DFT results

formula & space group & case & theory & remark & result & experiment \\
\hline
MgZn2In2O6 & R3m & +2% biaxial strain in the (11-20) plane, other dimensions held & PBEsol & doubtful & static dielectric constant κ 14.1 & - \\
BiTaO$_4$ (bismuth tantalate) & P-1 & antimony-for-bismuth substitution (SbBi) (site 2 of 2), 1 in every 4 substituted & HSE06 & - & theoretical largest energy gap near the Fermi level 4.115 eV; theoretical ε(lowest unoccupied) − ε(highest occupied) 4.115 eV & undoped BiTaO4 (P-1): band gap = 2.77 eV (powder, UV-visible diffuse reflectance) \\
Ge6S3Se2Te & Cm & +2.4% biaxial strain in the (001) plane & mTASK & - & theoretical band gap 0.54 eV & - \\
WSi$_2$C$_3$ & P3m1 & phosphorus-for-carbon substitution (PC) (next to 4 Si), 1 in every 12 substituted & SevenNet-l3i5 (machine-learned potential) & - & ΔE$_{sub}$ 0.54 eV & - \\
Ba2ZnSb2 & Ibam & Zn on Sb's site & r²SCAN+rVV10 with HSE06 band edges & - & ZPL (h⁺ capture at q = 0) 0.46 eV; Franck–Condon relaxation energy on hole trapping by the 0 charge state 0.24 eV; mean phonon energy E$_{ph}$ for capture of a hole by the 0 charge state 11 meV; Huang–Rhys factor (lower bound) for hole capture in the 0 charge state 21.4; crossing-point barrier for nonradiative multiphonon hole capture by the center in charge state 0 0.05 eV & - \\
CsC$_4$O$_3$SF$_9$ & P2$_1$ & - & r²SCAN+rVV10 and r²SCAN & signs depend on the cell's orientation & piezoelectric stress coefficient e$_{14}$ -0.01 C/m²; piezoelectric stress coefficient e$_{16}$ 0.00 C/m²; piezoelectric stress coefficient e$_{21}$ -0.02 C/m²; piezoelectric stress coefficient e$_{22}$ -0.01 C/m²; piezoelectric stress coefficient e$_{23}$ 0.03 C/m²; piezoelectric stress coefficient e$_{25}$ 0.01 C/m² & - \\
YHf$_2$Zr$_3$N$_6$ & C2/m & - & r2SCAN & - & ρλ product along the least favorable axis 13.4 ×10⁻¹⁶ Ω m² & - \\
CaPtGe$_2$ & Immm & positive charge carriers (holes) & HSE06 with spin–orbit coupling & - & thermopower S with 1e+18 carriers/cm³ at 600 K -6 uV/K; thermopower S with 1e+19 carriers/cm³ at 600 K -6 uV/K; thermopower S with 1e+20 carriers/cm³ at 600 K -7 uV/K; thermopower S with 1e+21 carriers/cm³ at 600 K -11 uV/K & - \\
YZnGe & P6$_3$/mmc & - & r2SCAN & - & average volume per atom 20.1 A^3/atom & - \\
Y$_{10}$NiSi$_5$ & Fmm2 & - & r2SCAN & - & average volume per atom 24.1 A^3/atom & - \\
Mg5Ni3O8 & R-3m & spins up-up-down & LDA & - & largest single-site spin moment (m$_{max}$) 1.514 Bohr magnetons; ΔE with respect to the FM-start solution 24.70 meV per Ni atom & - \\
AlGeTe & R-3m & - & HSE06 with spin–orbit coupling & - & intrinsic Seebeck coefficient at 600 K with DOS scattering -757 uV/K; intrinsic Seebeck coefficient at 900 K with DOS scattering -324 uV/K & - \\
ScRuIn$_3$ & Pm-3m & - & r2SCAN & - & EFG tensor eigenvalue V$_{zz}$ for Sc 3.01 ×10²¹ V/m²; asymmetry parameter η of the Sc EFG tensor 0.00; Sc quadrupolar coupling magnitude 16.0 MHz; maximum scandium nuclear quadrupole resonance (NQR) frequency 3.43 MHz; EFG tensor eigenvalue V$_{zz}$ for Ru 0.66 ×10²¹ V/m²; asymmetry parameter η of the Ru EFG tensor 0.00 & - \\
half-Heusler ZrCoBi(110)/cubic La$_2$Hf$_2$O$_7$(110) heterostructure & - & - & r²SCAN+rVV10 with HSE06 band edges & - & VBO (ZrCoBi − La$_2$Hf$_2$O$_7$) 3.43 eV; CBO (ZrCoBi − La$_2$Hf$_2$O$_7$) -1.17 eV & - \\
LaRh2AsP & P4/nmm & - & r2SCAN & - & plasma energy ħω_p 3.27 eV; Fermi-surface rms average of v$_F$ 3.91 ×10⁵ m/s; λ × ρ$_0$ 19.9 ×10⁻¹⁶ Ω m²; smallest intraband plasma frequency 2.17 eV; maximum plasma energy ħω_p 3.70 eV; ρλ along the most favorable axis 16.0 ×10⁻¹⁶ Ω m² & - \\
Li2Ti2CoRhSi2 & P-4m2 & - & r²SCAN shifted to the HSE06 gap & - & n$_∞$ 4.12; high-frequency dielectric constant 16.9; refractive index at a wavelength of 589 nm 5.64; Δn(λ → ∞) 0.034; birefringence at 589 nm 0.074; direct absorption edge (α = 1 μm⁻¹) 2.09 eV & - \\
β-lithium beryllium silicate & - & - & r²SCAN+rVV10, averaged at 300 K & - & direction-averaged hole mass 3.52 m_0 & - \\
ZrP$_2$O$_7$ (zirconium diphosphate) & P2$_1$/c & - & r2SCAN & - & E$_{hull}$ 0.0 meV/atom; cohesive energy of the solid 6.09 eV/atom; ρ 2.93 g/cm³ & ZrP2O7 (cubic, Pa-3): density = 3.135 g/cm³ \\
Ni$_6$GaGe & Fm-3m & - & r2SCAN & - & CIE 1976 lightness 86; a* (CIELAB colour) -3; b* (CIELAB color) 7; CIELAB chroma C* 7 & - \\
C$_{13}$H$_{14}$Cl$_2$CoN$_2$ & P2$_1$/m & - & r²SCAN+rVV10 shifted to the HSE06 gap & - & direct absorption edge (α = 1 μm⁻¹) 4.23 eV; theoretical onset energy in excess of the band gap E$_g$ 0.18 eV; direct absorption edge (α = 10 μm⁻¹) 5.46 eV; coefficient of direct absorption for 589 nm light 0.00 per μm; ideal solar cell efficiency for a 0.5 μm thick absorber with direct absorption only 0.0 % & - \\
T-YTaO4 & I41/a & interstitial Y & HSE06 & - & (+3/+2) defect level above the top of the valence band 4.17 eV; (+3/+2) defect level below the bottom of the conduction band 1.89 eV; (+2/+1) defect level above the top of the valence band 4.34 eV; (+2/+1) defect level below the bottom of the conduction band 1.71 eV & - \\
Co$_3$Ni & C2/m & - & r2SCAN & - & C11 397 GPa; C12 104 GPa; C13 145 GPa; C22 376 GPa; C23 176 GPa; C33 337 GPa & - \\
HfCoCu$_4$ & F-43m & - & MACE-MPA-0 (machine-learned potential) & - & longitudinal wave velocity of the polycrystalline aggregate 4.795 km/s; polycrystalline transverse sound velocity 2.454 km/s; elastic Debye temperature θ$_D$ 346.9 K & - \\
CdGaON & Pca21 & - & HSE06 & - & theoretical band gap 1.68 eV & - \\